At the DFT-LDA level, Ga3InAsSb3 in R3m, rhombohedral (-1.5% biaxial strain in the (0001) plane) shows a mean atomic volume of 27.2 Å³ per atom.

According to r2SCAN+rVV10, molybdenum disulfide in P-6m2, hexagonal (at 2 GPa) has a mean atomic volume of 17.9 Å³ per atom. Experiment gives MoS2 (R3m) at ambient pressure a volume of 17.68 Å³/atom (diffraction).

According to r2SCAN meta-GGA, Ta2Hf6Si2GeC in C2, monoclinic has a mean atomic volume of 17.0 Å³ per atom.

According to r2SCAN meta-GGA, β-YF3-type gadolinium fluoride has a mean atomic volume of 12.6 Å³ per atom.

At the r2SCAN meta-GGA level, Ti3Mn2Cu in P4/mmm shows a mean atomic volume of 14.4 Å³ per atom.

According to r2SCAN-L, Y6C2NO3 in C2/m, monoclinic (at 4 GPa) has a mean atomic volume of 14.5 Å³ per atom.

According to vdW-DF2, TlMgInCl6 in P312 has a mean atomic volume of 30.4 Å³ per atom.

According to HSE06 hybrid DFT, Au5Ag4Sb (gold silver antimonide) in P3m1, trigonal (at 4 GPa) has a mean atomic volume of 19.9 Å³ per atom.

According to HSE06 hybrid DFT, WMoSi2C4 in P3m1 has a mean atomic volume of 11.4 Å³ per atom.

According to r2SCAN meta-GGA, LiCu7P16 in P1 (no spin) has a mean atomic volume of 16.1 Å³ per atom.

According to r2SCAN meta-GGA, VTlTeO6 in P312, trigonal has a mean atomic volume of 15.5 Å³ per atom.

At the r2SCAN+rVV10 level, copper tungsten sulfide in P-42m, tetragonal shows a mean atomic volume of 21.5 Å³ per atom.